crystal  symmetry  system  functional  remark  result  lab value
MnPt6Sb  P4/mmm  -  r²SCAN  -  average partial charge on manganese by Bader partitioning 1.13 e; average partial charge on platinum by Bader partitioning -0.36 e; average partial charge on antimony by Bader partitioning 1.06 e  -
Zr3FeGa3Ge2  P-62m  -  r²SCAN  -  formation enthalpy -0.5 eV atom⁻¹  -
CuInSnS4 thiospinel  Imma  -  r²SCAN  -  hole effective mass along the b axis 0.94 m_0; a-axis hole mass mh,a 1.4 m_0; c-axis hole effective mass 1.5 m_0  -
Mn3Sn  Pm-3m  -  PBEsol  not the ground state  average volume per atom 13 Å³/atom  Mn3Sn (P63/mmc): volume = 15.77 Å³/atom (diffraction)
non-crystalline Ge25Te60S15  -  -  r2SCAN with HSE06's shift  a learned potential made the glass  n at 1550 nm 3.793  -
Dy2Be2GeO7  P-421m  -  r²SCAN  -  high-frequency dielectric constant ε∞ 3.55; ε_ion 8.47; RI 1.88; double refraction 0.042; reflectivity below the band gap 0.094; electronic polarisability 14.3 Å³ per formula unit  -
BaZrS3 (barium zirconium sulfide)  Cc  -  r2SCAN+rVV10  has imaginary modes  most negative phonon frequency -30 cm⁻¹; phonon cutoff frequency 372 cm⁻¹  -
Ag2GaAlO4(11-20) slab  P-3m1  outermost layer Ag2GaAlO4, subsurface Ag2GaAlO4, from the bulk band edges  HSE06  -  E_vac − E_CBM 3.6 eV  -
Sc6UO12  R-3  -  r²SCAN  -  K/μ 2.37; longitudinal acoustic velocity 7.18 km s⁻¹; transverse sound velocity 3.73 km s⁻¹; average speed of sound 4.17 km s⁻¹; ΘD 544 K; lower limit of lattice thermal conductivity 1.6 W/m·K  -
Ni3Zn2Al  P4/mmm  -  r²SCAN  -  color coordinate L* 78; CIELAB a* (+ red, − green) 1; colour coordinate b* 15; CIELAB chroma C* 15  -
Rb2TeSe4  C2/m  at 300 K  r2SCAN+rVV10  -  lattice thermal conductivity along the a axis 1.0 W/m·K; lattice thermal conductivity along the b axis 0.86 W/m·K; lattice part of the thermal conductivity along c 1.3 W/m·K  -
hexagonal dicobalt germanide  P63/mmc  j: 1.15, double counting: fixed, bands: pbesol, kelvin: 600  PBEsol+DMFT at 600 K with J = 1.15 eV and a fixed double counting, paramagnetic  -  Eg (DMFT, paramagnetic) 0.0 eV; DMFT mass enhancement 1.90; DMFT Sommerfeld coefficient Cel/T per formula unit 17.7 mJ/(mol K²); largest dynamically screened local magnetic moment along a single axis in the paramagnetic phase (DMFT) 0.70 μ_B; largest equal-time local moment along one axis in DMFT 1.57 μ_B  Co2Ge (hexagonal, P63/mmc): band gap = 0 eV (metallic, no gap)
Eu5O4(SeO3)2Cl3  C2/m  -  r²SCAN  -  Cl 3p electron count per atom (filled states) 5.5; chlorine 3p band centre (filled states only, valence band top at zero) -1.83 eV; O 2p electron count per atom (filled states) 4.8; oxygen 2p band centre (filled states only, valence band top at zero) -2.85 eV  -
Al₂Si₂O₇  C2/c  Nd dopant on an Al site  r2SCAN with HSE06 band edges  further charges may be stable  N_unpaired (excluding 4f, q = +1) 1; N_unpaired (excluding 4f, q = 0) 0.00; N_unpaired (excluding 4f, q = -2) 0.00  -
LiWSbO6  Pbcn  (010) surface, ending in 2 O over Li, from the bulk band edges  r²SCAN  -  E_vac − E_CBM 5.1 eV  -
BaZnSnS4  Fdd2  tin vacancy defect (v_{Sn}), site 16b at 0.07 0.38 0.29  r2SCAN+rVV10 with HSE06 band edges  further charges may be stable  E_ZPL (hole capture, initial charge -2) 1.99 eV; Franck–Condon shift for hole capture at charge -2 0.89 eV; average phonon energy ⟨ħω⟩ for hole trapping at a defect of charge -2 15 meV; Huang–Rhys factor S (lower bound, hole capture, q = -2) 61.1; classical nonradiative hole-trapping barrier (defect charge -2 before capture) 0.34 eV; luminescence peak if a centre of charge -2 captures a hole radiatively 1.10 eV  -
Ca2P2S6  P21/c  phosphorus vacancy defect (v_{P})  r2SCAN with HSE06 band edges  -  E_ZPL (hole capture, initial charge -1) 2.19 eV; Franck–Condon shift for hole capture at charge -1 0.76 eV; luminescence peak if a centre of charge -1 captures a hole radiatively 1.42 eV; FWHM at 300 K of the luminescence from hole capture by a centre of charge -1 0.48 eV  -
Cr2HfVN4  R3m  -  PBEsol  -  average volume per atom 9 Å³/atom  -
Ge3H12AlN  R3m  -  GW (G0W0@HSE06)  -  theoretical band gap 7.2 eV  -
Na2GeTeO6  P-31c  -  HSE06  -  theoretical Eg^dir 5.12 eV; theoretical E_gap with SO coupling 5.02 eV  -
Al(001) on Ga2O3(010) (β-gallia structure)  -  -  r2SCAN+rVV10  this method failed its lab check  interfacial cleavage energy 2.52 J m-2; min(W_sep, 2γ_metal) 2.39 J m-2; angle of contact 0 degrees  -
2H-WSe2  P63/mmc  -  r2SCAN+SOC  The undoped crystal's own electrons and holes change the coefficient by 10 μV/K or more up to 10¹⁸ per cm³ at 900 K, and the second set's often at heavier doping and lower temperature too. Those values hang on the gap, and on giving electrons and holes the same relaxation time. r2SCAN usually makes a gap too narrow. HSE06 gives these bands a gap of 1.40 eV  intrinsic carrier concentration ni at T = 600 K 3.5e+15 cm^-3; intrinsic carrier concentration ni at T = 900 K 2.3e+17 cm^-3  -
La2Mg3Sn2  C2/m  -  r²SCAN  -  average partial charge on lanthanum by Bader partitioning 1.20 e; average partial charge on tin by Bader partitioning -2.55 e  -
YTiNO2  I212121  neutral oxygen interstitial (O_{i}), 40-atom cell  evGW@r2SCAN  -  theoretical largest Eg near the Fermi energy 2.435 eV; theoretical occupied-unoccupied gap 2.435 eV  -